Calculated properties

IrSe2 (Pa-3) by MACE-MPA-0 (machine-learned potential) → volume 18.7 Å³ per atom [experimental value: IrSe2 (Pnma): volume 19.35 Å³/atom (diffraction)]
Cs5Co2O7 (P21/c) by r2SCAN+U → volume 24.4 Å³ per atom
SiHI (#11), temperature: 300, carriers: holes, doping: 19 by r2SCAN → mobility of holes at 300 K by AMSET along the second-best axis 8 cm²/(V s), share of polar phonons in the pure crystal's scattering of holes at 300 K 93 %, mobility with 10¹⁹ holes per cm³ at 300 K by AMSET 24 cm²/(V s), conductivity with 10¹⁹ holes per cm³ at 300 K by AMSET 38 S/cm, holes' deformation potential 2.2 eV, electronic permittivity, as AMSET was given it 4.1
Li4CoCu7Si4 (P-43m) by r2SCAN → largest atomic moment 1.42 μB, magnetisation 0.00 T, size of the spin polarisation at Fermi level 0.0 %, lead of parallel spins over the best other order -27 meV per magnetic atom
V2Re2NiBe7 (#164) by r2SCAN → calculated band gap 0.00 eV
TlCa2SbTe4 (Cmmm) by LDA → calculated band gap 0.35 eV
TlCuMn2Te3 (#67) by r2SCAN+rVV10 → calculated band gap 1.12 eV
SrZn2As2 (#164) by r2SCAN → density 5.47 g/cm³